Calculated properties

Calculations on antiferroelectric orthorhombic PbHfO3 with HSE06 yield a theoretical Eg^dir of 3.82 eV, a bandgap calculated with spin–orbit coupling (SOC) of 3.52 eV and a theoretical direct gap Eg,dir with spin-orbit coupling included of 3.52 eV. Measurements on PbHfO3 (Pbam) find a band gap of 3.4 eV (perovskite, optical measurement).
With r2SCAN+U, we obtain for TiTa3O6 (space group R-3) a theoretical Eg^dir of 0.85 eV, a bandgap calculated with spin–orbit coupling (SOC) of 0.73 eV and a theoretical direct gap Eg,dir with spin-orbit coupling included of 0.85 eV.
With HSE06, we obtain for LuPaO4 (space group C2/m) a theoretical Eg^dir of 4.70 eV.
With HSE06, we obtain for Cu6WO12 (space group R-3) a theoretical Eg^dir of 1.08 eV.
With HSE06, we obtain for SrAgPoF (space group P4/nmm) a theoretical Eg^dir of 1.28 eV, a bandgap calculated with spin–orbit coupling (SOC) of 0.60 eV and a theoretical direct gap Eg,dir with spin-orbit coupling included of 0.60 eV.
With HSE06, we obtain for Tl2Re3S6 (space group C2/c) a theoretical Eg^dir of 2.01 eV, a bandgap calculated with spin–orbit coupling (SOC) of 1.73 eV and a theoretical direct gap Eg,dir with spin-orbit coupling included of 1.86 eV.
With HSE06, we obtain for Na3Tl3PuBr8 (space group R-3m) a theoretical Eg^dir of 0.47 eV.
Calculations on RaCuFeF7 (space group C2) with HSE06 yield a theoretical Eg^dir of 4.30 eV and a bandgap calculated with spin–orbit coupling (SOC) of 4.29 eV.
Calculations on ordered Cs0.5Li0.5TlBr4 (space group R32) with HSE06 yield a theoretical Eg^dir of 2.82 eV, a bandgap calculated with spin–orbit coupling (SOC) of 2.61 eV and a theoretical direct gap Eg,dir with spin-orbit coupling included of 2.68 eV.
Calculations on NaB3O5 (space group Pna2_1) with HSE06 yield a theoretical Eg^dir of 8.01 eV and a bandgap calculated with spin–orbit coupling (SOC) of 7.97 eV.
With HSE06, we obtain for Ba3MnThS6 (space group R-3c) a theoretical Eg^dir of 2.75 eV and a bandgap calculated with spin–orbit coupling (SOC) of 2.74 eV.
With HSE06, we obtain for CsAuSe2 (space group Cmcm) a theoretical Eg^dir of 1.93 eV, a bandgap calculated with spin–orbit coupling (SOC) of 1.72 eV and a theoretical direct gap Eg,dir with spin-orbit coupling included of 1.93 eV.
Calculations on CaAgO2 (space group C2/m) with HSE06 yield a theoretical Eg^dir of 0.86 eV, a bandgap calculated with spin–orbit coupling (SOC) of 0.58 eV and a theoretical direct gap Eg,dir with spin-orbit coupling included of 0.86 eV.
With HSE06, we obtain for LaGdZn2As2O2 (space group P4mm) a theoretical Eg^dir of 1.53 eV.
With HSE06, we obtain for C12H24CaCl2N6O7 (space group C2) a theoretical Eg^dir of 5.85 eV and a bandgap calculated with spin–orbit coupling (SOC) of 5.80 eV.
Calculations on K2Li4BiSb (space group Pmm2) with r2SCAN+rVV10 yield a theoretical Eg^dir of 1.04 eV and a bandgap calculated with spin–orbit coupling (SOC) of 0.86 eV.
Calculations on Ca2ZnBiSb (space group Pmmn) with HSE06 yield a theoretical Eg^dir of 0.30 eV, a bandgap calculated with spin–orbit coupling (SOC) of 0.17 eV and a theoretical direct gap Eg,dir with spin-orbit coupling included of 0.26 eV.
With HSE06, we obtain for delta′-SrSiO3 (space group P2_1/c) a theoretical Eg^dir of 6.53 eV.
With HSE06, we obtain for Rh2TeSCl2 (space group Cm) a theoretical Eg^dir of 1.83 eV, a bandgap calculated with spin–orbit coupling (SOC) of 1.76 eV and a theoretical direct gap Eg,dir with spin-orbit coupling included of 1.81 eV.
Calculations on Na5SbS4Br2 (space group Amm2) with HSE06 yield a theoretical Eg^dir of 3.52 eV, a bandgap calculated with spin–orbit coupling (SOC) of 3.37 eV and a theoretical direct gap Eg,dir with spin-orbit coupling included of 3.52 eV.
Calculations on K2Mo3O10 (space group C2/c) with PBE yield a theoretical Eg^dir of 3.38 eV.
Calculations on Pr(SO4)Cl (space group P2_1/c) with HSE06 (remark: 4f levels left out) yield a theoretical Eg^dir of 6.27 eV.
With HSE06, we obtain for AlAs (space group P4_2/mnm) a theoretical Eg^dir of 2.25 eV. Experimentally, AlAs (F-43m) has a smallest direct gap of 3.0 eV (approximate).
With HSE06, we obtain for ordered Ba1.5Sr1.5MoN4 (space group P2_12_12_1) a theoretical Eg^dir of 3.13 eV and a bandgap calculated with spin–orbit coupling (SOC) of 3.12 eV.
With HSE06, we obtain for C12H8Ag2N8O6 (space group C2/c) a theoretical Eg^dir of 2.44 eV and a bandgap calculated with spin–orbit coupling (SOC) of 2.40 eV.
With HSE06, we obtain for Rb3Dy2YS6 (space group C2/m) (remark: 4f levels left out) a theoretical Eg^dir of 3.62 eV.
With HSE06, we obtain for PdS2Cl6 (space group P-1) a theoretical Eg^dir of 2.85 eV and a bandgap calculated with spin–orbit coupling (SOC) of 2.82 eV.
Calculations on BaS2 (space group C2/c) with HSE06 yield a theoretical Eg^dir of 2.74 eV and a bandgap calculated with spin–orbit coupling (SOC) of 2.71 eV. Measurements on BaS2 (C2/c) find a band gap of 2.72 eV (nanostructure, diffuse reflectance).
Calculations on C14H14Cl4O (space group P-1) with HSE06 yield a theoretical Eg^dir of 5.05 eV and a bandgap calculated with spin–orbit coupling (SOC) of 4.99 eV.
Calculations on AgCr(SeO3)2 (space group Pna2_1) with HSE06 yield a theoretical Eg^dir of 3.89 eV.
With HSE06, we obtain for CdCo4O8 (space group C2/m) a theoretical Eg^dir of 2.43 eV.
Calculations on C4H5ON2I (space group P-1) with r2SCAN+rVV10 yield a theoretical Eg^dir of 3.87 eV and a bandgap calculated with spin–orbit coupling (SOC) of 3.65 eV.